Crystal  Symmetry  Case  Method  Remark  Result  observed
RbAgS  Cmcm  -  r2SCAN+rVV10  -  rubidium 4p occupation number per atom 6.0; Rb 4p-band center vs. VBM (occupied states) -10.74 eV; silver 4d occupation number per atom 9.7; Ag 4d-band center vs. VBM (occupied states) -3.65 eV; sulfur 3p occupation number per atom 5.1; S 3p-band center vs. VBM (occupied states) -1.80 eV  -
rhombohedral Sr3CaZn8  No. 160  -  DFT (r2SCAN)  -  V_zz at the Ca nucleus 0.08 ×10²¹ V/m²; EFG asymmetry parameter η at the Ca site 0.00; unsigned quadrupole coupling constant (QCC) of Ca 0.080 MHz; frequency of the uppermost Ca NQR line 0.017 MHz  -
Ti4Fe  I4/m  +0.8% biaxial strain in the (001) plane  DFT (PBEsol)  -  N(E) within ~0.2 eV of E_F 1.294 states/eV per atom; energy relative to the unstrained structure 1.396 meV atom⁻¹; half-trace of the in-plane stress tensor (compression negative) 1.952 GPa  -
orthorhombic SrCaZn3  No. 63  -  DFT (r2SCAN)  -  V_zz at the Sr nucleus -1.61 ×10²¹ V/m²; EFG asymmetry parameter η at the Sr site 0.43; unsigned quadrupole coupling constant (QCC) of Sr 11.9 MHz; frequency of the uppermost Sr NQR line 1.95 MHz; V_zz at the Ca nucleus -0.65 ×10²¹ V/m²; EFG asymmetry parameter η at the Ca site 0.25  -
ZrSeS/WSe2 heterobilayer  -  -  r2SCAN+rVV10 with HSE06 band edges  this method failed a lab check: barrier for holes  barrier height for holes going from WSe2 to ZrSeS 0.972 eV  -
monoclinic Cs2Mn(SO4)2·6H2O  No. 14  -  r2SCAN+U  -  isochoric specific heat capacity (298 K) 0.675 kJ/(kg K)  -
trigonal PbInCrCl6  No. 149  -  r2SCAN+U+rVV10  -  lead 6s occupation number per atom 2.0; Pb 6s-band center vs. VBM (occupied states) -6.66 eV; lead 6p occupation number per atom 1.2; indium 5s occupation number per atom 1.9; In 5s-band center vs. VBM (occupied states) -1.89 eV; indium 5p occupation number per atom 0.7  -
GeS  P212121  -  r2SCAN shifted to the HSE06 gap  -  zero-frequency electronic refractive index 3.01; high-frequency dielectric constant 9.09; real refractive index (589 nm) 3.48; long-wavelength birefringence 0.027; 589 nm birefringence 0.127; direct absorption onset at α = 1 μm⁻¹ 1.91 eV  GeS (Pnma): refractive index = 3.267 (at 589 nm), electronic permittivity = 14.8 (along c)
trigonal Bi4CuTe7  No. 164  -  r2SCAN+rVV10  -  ρλ along the worst axis 117 ×10⁻¹⁶ Ω m²  -
monoclinic BaBe(AsO4)F  No. 9  -  DFT (r2SCAN)  -  V_zz at the Ba nucleus 9.91 ×10²¹ V/m²; EFG asymmetry parameter η at the Ba site 0.60; unsigned quadrupole coupling constant (QCC) of Ba 56.6 MHz; frequency of the uppermost Ba NQR line 29.9 MHz; V_zz at the Be nucleus 0.045 ×10²¹ V/m²; EFG asymmetry parameter η at the Be site 0.38  -
orthorhombic HfTaB2  No. 38  -  DFT (r2SCAN)  metallic, and in good metals electrons carry most of the heat  κ_e (Wiedemann–Franz, 300 K) 58 W m⁻¹ K⁻¹; Pugh ratio (K/G) 1.24; v_l 6.21 km/s; transverse sound velocity 3.87 km/s; mean sound speed 4.26 km/s; Debye characteristic temperature 555 K; κ_min 1.5 W m⁻¹ K⁻¹  -
triclinic C20H20Br4I2N4  No. 2  -  r2SCAN+rVV10  -  B_0 14 GPa  -
monoclinic C4H9NO2  No. 15  -  hybrid DFT (HSE06)  -  calculated smallest valence-to-conduction band separation at the same k-point 6.81 eV; calculated band gap in the presence of spin-orbit coupling 6.79 eV  -
rhombohedral RhAuGe2  No. 166  -  DFT (r2SCAN)  -  EFG asymmetry parameter η at the Rh site 0.00; V_zz at the Ge nucleus -19.4 ×10²¹ V/m²; EFG asymmetry parameter η at the Ge site 0.00; unsigned quadrupole coupling constant (QCC) of Ge 91.9 MHz; frequency of the uppermost Ge NQR line 15.3 MHz  -
monoclinic CaB2S4  No. 9  -  DFT (r2SCAN)  -  V_zz at the Ca nucleus 2.12 ×10²¹ V/m²; EFG asymmetry parameter η at the Ca site 0.66; unsigned quadrupole coupling constant (QCC) of Ca 2.09 MHz; frequency of the uppermost Ca NQR line 0.428 MHz  -
Ti0.233Zr0.767S3  No. 11  chemically disordered alloy  hybrid DFT (HSE06)  -  calculated electronic band gap 1.76 eV  -